{"compound": "NiCu₂", "space_group": "I4/mmm", "method": "r²SCAN", "phonon-limited resistivity at 300 K [μΩ cm]": 2.9}
{"compound": "LiMg₆Rh₂", "space_group": "P4₂/mnm", "method": "isotropic Eliashberg theory in r2SCAN", "superconducting temperature by isotropic Eliashberg theory in r2SCAN, with any correction for spin-orbit coupling [K]": 0.0}
{"compound": "Ba₅RhBr₅", "space_group": "C2/m", "method": "r2SCAN+rVV10 shifted to the HSE06 gap", "theoretical onset above band gap [eV]": 0.22, "onset of direct absorption at 10 per μm [eV]": 0.79, "direct absorption at 589 nm [per μm]": 12, "efficiency of an ideal solar cell 0.5 μm thick by direct absorption [%]": 11.4}
{"compound": "La₃Cu₃Sb₄", "space_group": "I4̄3d", "method": "r²SCAN", "band gap's slope at 300 K (by vibrations at a fixed lattice) [meV/K]": -0.21, "band gap's zero point shift (by vibrations at a fixed lattice) [meV]": -28, "band gap's shift at 300 K (by vibrations at a fixed lattice) [meV]": -75}
{"compound": "Y2Pd3Zn", "space_group": "P63/mmc", "method": "r²SCAN", "plasma frequency [eV]": 3.97, "rms Fermi velocity [×10⁵ m/s]": 4.72, "resistivity times mean free path [×10⁻¹⁶ Ω m²]": 15.8, "lowest plasma frequency [eV]": 3.18, "highest plasma frequency [eV]": 5.20, "resistivity times mean free path along best axis [×10⁻¹⁶ Ω m²]": 10.2}
{"compound": "Ni₃Mo₂N₄", "space_group": "Pc", "method": "r²SCAN", "formation energy [eV/atom]": -0.23}
{"compound": "La3Mg4Zn4", "space_group": "Immm", "system": "(001) surface, ending in half a plane of La over LaZn2", "method": "r²SCAN", "work function [eV]": 2.97}
{"compound": "cubic perovskite lanthanum ferrite", "method": "PBEsol", "density of states within about 0.2 eV of the Fermi level [states/eV per atom]": 0.481, "spin polarisation near the Fermi level [%]": -62.69, "largest spin moment on one atom [μB]": 2.247, "experiment": "LaFeO3 (orthorhombic perovskite, Pnma): ordered moment 4.6 μB (for Fe)"}
{"compound": "InGa₆P₇", "space_group": "I4̄m2", "system": "on the lattice of InGa6As7", "method": "HSE06", "theoretical smallest direct gap [eV]": 1.538}
{"compound": "Sr₂Rh₃ZnSn₄", "space_group": "P4̄m2", "method": "r²SCAN", "formation energy [eV/atom]": -0.58}
{"compound": "WTi₄C₅", "space_group": "P6̄m2", "method": "HISS", "theoretical band gap [eV]": 0.00}
{"compound": "CuRhIrS₄", "space_group": "Imma", "method": "r²SCAN", "shear modulus [GPa]": 46.8, "Young's modulus [GPa]": 125, "Poisson ratio": 0.33, "density [g/cm³]": 6.82, "hydrostatic bulk modulus [GPa]": 122, "universal anisotropy index": 0.03}
{"compound": "CaMnO2", "space_group": "P4/mmm", "method": "r2SCAN+U", "volume [Å³/atom]": 12.3}
{"compound": "LaMgCuP₂", "space_group": "P3m1", "method": "r²SCAN", "mean phonon frequency (La) [cm-1]": 116, "mean phonon frequency (Mg) [cm-1]": 259, "mean phonon frequency (Cu) [cm-1]": 95, "mean phonon frequency (P) [cm-1]": 253}
{"compound": "sphalerite zinc telluride", "system": "V_Te-N_Te complex", "method": "r²SCAN", "remark": "the host may rearrange around N_Te–v_Te(-1); N_Te–v_Te can rearrange into a lower defect", "metastable transition level above valence band (0/-1) [eV]": 0.51}
{"compound": "AgC₂N₃ (silver dicyanamide)", "space_group": "P3₁21", "method": "r2SCAN+rVV10 shifted to the HSE06 gap", "refractive index at long wavelengths": 2.00, "electronic permittivity": 3.99, "refractive index at 589 nm": 2.06, "birefringence at long wavelengths": 0.655, "birefringence at 589 nm": 0.717, "Abbe number": 24}
{"compound": "Co₂Al₉(001) on top of Ba₃P₄(110)", "method": "r2SCAN+rVV10 with HSE06 band edges", "remark": "this method failed a lab check: a barrier's change between two metals on one substrate", "electron barrier [eV]": 0.205, "hole barrier [eV]": 0.865}
{"compound": "Ag₂Zn₃Al₇", "space_group": "P2/m", "method": "r²SCAN", "plasma frequency [eV]": 7.00, "rms Fermi velocity [×10⁵ m/s]": 9.91, "resistivity times mean free path [×10⁻¹⁶ Ω m²]": 10.5, "lowest plasma frequency [eV]": 6.15, "highest plasma frequency [eV]": 7.65, "resistivity times mean free path along best axis [×10⁻¹⁶ Ω m²]": 9.32}
{"compound": "Sr₂AgAu₃Sb₄", "space_group": "P4̄m2", "method": "r2SCAN+rVV10", "electrons per atom (filled shells, Sb 5p)": 3.9, "band centre from the Fermi level (filled shells, Sb 5p) [eV]": -3.43}
{"compound": "La6NiPt2", "space_group": "P21/c", "method": "r²SCAN", "mean Bader basin volume (La) [Å³]": 29.8, "mean Bader basin volume (Ni) [Å³]": 24.7, "mean Bader basin volume (Pt) [Å³]": 35.8}
{"compound": "TaZr₃Mo₃Al", "space_group": "R3", "method": "PET-OMAD-S (machine-learned potential)", "elastic constant C44 [GPa]": 69.90, "Poisson's ratio (Hill average)": 0.319, "longitudinal speed of sound in a polycrystal [km/s]": 5.068, "transverse speed of sound in a polycrystal [km/s]": 2.612, "elastic Debye temperature [K]": 333.3}
{"compound": "Ca₅Y₃Mn₃Ti₅O₂₄", "space_group": "P1", "method": "r2SCAN+U", "mean Bader charge (Ca) [e]": 1.60, "mean Bader charge (Y) [e]": 2.24, "mean Bader charge (Mn) [e]": 1.82, "mean Bader charge (Ti) [e]": 2.37, "mean Bader charge (O) [e]": -1.33}
{"compound": "Sc3HfZn2", "space_group": "P4/mmm", "method": "r²SCAN", "elastic constant (C11) [GPa]": 135, "elastic constant (C12) [GPa]": 42.7, "elastic constant (C13) [GPa]": 67.1, "elastic constant (C33) [GPa]": 109, "elastic constant (C44) [GPa]": 79.1, "elastic constant (C66) [GPa]": 51.9}
{"compound": "C₁₂H₁₀N₂NiO₄", "space_group": "C2/c", "method": "r2SCAN+rVV10", "theoretical band gap [eV]": 2.57}
{"compound": "La₂Mg₃Ru₂", "space_group": "C2/m", "method": "r²SCAN", "permittivity at 633 nm (ε1)": -1.3, "permittivity at 633 nm (ε2)": 24}
{"compound": "Ti5Pd", "space_group": "P4/mmm", "system": "+0.8% uniaxial strain along [001]", "method": "r²SCAN", "lattice constant a [Å]": 2.910, "lattice constant c [Å]": 11.87, "density [g/cm³]": 5.713, "mean distance to the nearest neighbour [Å]": 2.823, "shortest distance from Pd to its first shell of neighbours [Å]": 2.777, "longest distance from Pd to its first shell of neighbours [Å]": 2.910}
{"compound": "SnSbTe", "space_group": "R3̄m", "method": "r2SCAN+rVV10", "formation energy [eV/atom]": -0.17}
{"compound": "La₃Pt₄In₂Ge₂", "space_group": "P3̄m1", "method": "r²SCAN", "shear modulus [GPa]": 28.4, "Young's modulus [GPa]": 77.5, "Poisson ratio": 0.36, "density [g/cm³]": 10.2, "hydrostatic bulk modulus [GPa]": 89.6, "universal anisotropy index": 0.32}
{"compound": "La₂PtIn₃", "space_group": "P6₃/mmc", "method": "r²SCAN", "electrons per atom (filled shells, In 5s)": 1.1, "band centre from the Fermi level (filled shells, In 5s) [eV]": -5.82, "electrons per atom (filled shells, In 5p)": 2.1, "band centre from the Fermi level (filled shells, In 5p) [eV]": -2.74}
{"compound": "Na₂FeF₆", "space_group": "I4/mmm", "method": "r2SCAN+U", "density [g/cm³]": 3.22}
{"compound": "Y₆Co₁₃Cu₅", "space_group": "R3̄m", "method": "PBEsol", "volume [Å³/atom]": 14.1}
{"compound": "LiCrS2", "space_group": "P-3m1", "method": "r2SCAN and PBEsol+U", "highest polar longitudinal frequency [cm-1]": 424}